DFT results

* Ba2Au7Ge in P-4m2: r2SCAN worst-axis ρ_0λ 78.4 ×10⁻¹⁶ Ω m²
* KCrP₂SeS₆ in C2, monoclinic: r²SCAN+rVV10 energy above the ground-state hull 1 meV per atom, E_coh per atom 3.68 eV per atom, mass per unit volume 2.69 g/cc
* YAg₃P₂S₈ in C2/c, monoclinic: r²SCAN shifted to the HSE06 gap absorption threshold for vertical transitions at α = 1 μm⁻¹ 3.22 eV, calculated energy difference ΔE (absorption onset minus band gap) 0.22 eV, absorption threshold for vertical transitions at α = 10 μm⁻¹ 3.81 eV, absorption coefficient at 589 nm from direct transitions 0.00 per μm, ideal solar cell efficiency for a 0.5 μm thick absorber with direct absorption only 2.6 %
* GeAsTe3 in P-31m: r²SCAN and r²SCAN+rVV10 ε_s 70
* Ba₄Sb₄Se₁₁ in Pnnm, orthorhombic: r²SCAN+rVV10 electron effective mass along c 1.2 m0, electron mass parallel to the a-axis 1.7 m0, m_e* along b 3.6 m0
* BaNi₂Sb₂ in C2/m, monoclinic: r2SCAN stiffness matrix element C44 37.3 GPa, stiffness matrix element C55 30.9 GPa, stiffness matrix element C66 20.2 GPa, stiffness matrix element C15 -13.6 GPa, stiffness matrix element C25 5.6 GPa, stiffness matrix element C35 -2.6 GPa
* VSe in R-3m, rhombohedral, double counting: following, bands: r2scan, kelvin: 600: r²SCAN+DMFT at 600 K percentage of magnetic-ion-derived states at the poorer edge of the DMFT gap E_g, reported as 0 if E_g is zero or set by a wide band 88 %
* BiMnF₅ in C2/c, monoclinic: r²SCAN+U shifted to the HSE06 gap static refractive index n(0) 1.72, ε_∞ 2.97, refractive index at 589 nm 1.75, birefringence Δn at long wavelengths 0.045, birefringence value (Δn) at λ = 589 nm 0.046, Abbe value 40
* RbMgH₃ in R-3m, rhombohedral: r2SCAN distance between the nearest magnesium and hydrogen atoms 1.97 Å, distance between the nearest rubidium and hydrogen atoms 2.99 Å
* HgZn8 in I4/mmm: MACE-MPA-0 (machine-learned potential) frequency of the lowest Γ-point optical mode (negative values denote imaginary frequencies) 24.03 cm⁻¹
* VGa in Cmcm, +1.5% biaxial strain in the (001) plane, other dimensions held: CHGNet 0.3.0 (machine-learned potential) frequency of the lowest Γ-point optical mode (negative values denote imaginary frequencies) 63.49 cm⁻¹
* InGa2Sb3 in Cc: r²SCAN+rVV10 and r²SCAN ν of the strongest IR band 220 cm⁻¹, integrated intensity of the strongest infrared absorption band 142 km/mol, sum of infrared (IR) band intensities 660 km/mol, highest polar LO phonon frequency 226 cm⁻¹
* ordered Ge₀.₅Si₀.₅ in Pmma, orthorhombic: r2SCAN enthalpy of formation 0.0 eV per atom
* Ti₃Pd₅ in P4/mmm, tetragonal, (110) surface plane, Ti₃Pd₅-terminated, with Ti₃Pd₅ beneath: r2SCAN surface formation energy 1.7 J/m2
* HfTe₂(0001) deposited on rhombohedral GeTe(11-20): r²SCAN+rVV10 d_min (film–substrate) 3.49 Å, interface dipole 0.03 eV
* CaTaRu2 in P4/mmm: r2SCAN electronic density of states at the Fermi level N(E_F) 0.40 per eV per atom
* CaInAlGe₂ in P3m1, trigonal: r2SCAN density of states within about 0.2 eV of the Fermi energy 0.083 states/eV per atom
* TiSn₂O₄ in P4₂/mbc, tetragonal: r2SCAN enthalpy of formation -2.2 eV per atom
* C₁₀H₁₀N₄ in P2₁2₁2, orthorhombic: r²SCAN+rVV10 number of 2p electrons per carbon atom in filled states 2.7, centroid of the occupied C 2p PDOS (E_VBM = 0) -4.97 eV, number of 1s electrons per hydrogen atom in filled states 0.7, centroid of the occupied H 1s PDOS (E_VBM = 0) -5.20 eV, number of 2p electrons per nitrogen atom in filled states 3.5, centroid of the occupied N 2p PDOS (E_VBM = 0) -3.52 eV
* D019 Ti3Sn in P63/mmc: r2SCAN a-axis lattice constant 5.891 Å, c lattice constant 4.752 Å, mass per unit volume 6.099 g/cc, average distance from each atom to its closest neighbor 2.916 Å, minimum nearest-neighbour distance 2.911 Å [experiment: a = 5.916, c = 4.764 Å (hexagonal D0_19, literature value), density = 6 g/cm³]
* Ba2TiOF6 in Cc, holes: r²SCAN+SOC peak relaxation-time-normalized power factor at 300 K 15 ×10¹⁰ W/(m K² s), peak relaxation-time-normalized power factor at 600 K 13 ×10¹⁰ W/(m K² s), peak relaxation-time-normalized power factor at 900 K 11 ×10¹⁰ W/(m K² s)
* Li₆Yb(BO₃)₃ in P2₁/c, monoclinic: r2SCAN average atomic basin volume of lithium from Bader analysis 3.0 Å^3, average atomic basin volume of ytterbium from Bader analysis 11.9 Å^3, average atomic basin volume of boron from Bader analysis 1.6 Å^3, average atomic basin volume of oxygen from Bader analysis 16.6 Å^3
* ZrPd6Au in P4/mmm: r2SCAN worst-axis ρ_0λ 17.2 ×10⁻¹⁶ Ω m²
* PrMg₂(110) deposited on AlF₃(11-20): r²SCAN+rVV10 (remark: this method failed a lab check: work of separation) interfacial work of separation 0.86 J/m2
* CaAuIn in Pnma, (100) surface, 3.6 Å film: HSE06 calculated E_g 0.0 eV
* Ba2AgP in R-3m, at 300 K: r²SCAN+rVV10 frequency at which the normalised accumulated lattice thermal conductivity reaches 50% 35 cm⁻¹, frequency at which the normalised accumulated lattice thermal conductivity reaches 90% 82 cm⁻¹
* CaF₂ in Fm-3m, cubic, Cl_F: r²SCAN with HSE06 band edges transition level ε(2+/1+) measured from the VBM 1.56 eV, transition level ε(2+/1+) measured down from the CBM 7.89 eV, transition level ε(1+/0) measured from the VBM 1.66 eV, transition level ε(1+/0) measured down from the CBM 7.79 eV
* CaAsS₃ in P2₁/c, monoclinic: r2SCAN m_h* (4° from c*) 1.2 m0, effective mass of holes at 4° to the a-axis 5.3 m0, b-axis hole mass m_h,b 7.5 m0
* Ni₆AlGe in P4/mmm, tetragonal: r2SCAN worst-axis ρ_0λ 15.6 ×10⁻¹⁶ Ω m², current spin polarisation P 0.0 %
* RbNa₂BO₃ in Pmmn, orthorhombic, Va_O, 4f position, fractional coordinates 0.54, 0.25, 0.66: DD-RSH-CAM (remark: further charges may be stable) transition level ε(2+/1+) measured from the VBM 3.83 eV, transition level ε(2+/1+) measured down from the CBM 3.78 eV, transition level ε(1+/0) measured from the VBM 4.73 eV, transition level ε(1+/0) measured down from the CBM 2.88 eV
* Ca₄MgTe₅ in R-3m, rhombohedral, (10-14) surface plane, terminated by Te (out of CaTe), with Ca (out of CaTe), Te (out of CaTe), Ca (out of CaTe) and MgTe beneath, from the bulk band edges: HSE06 surface electron affinity 3.5 eV
* Zr₂Nb₂Zn in I4/mmm, tetragonal, spin-orbit: if heavy: linear response in r²SCAN λ_ep 0.97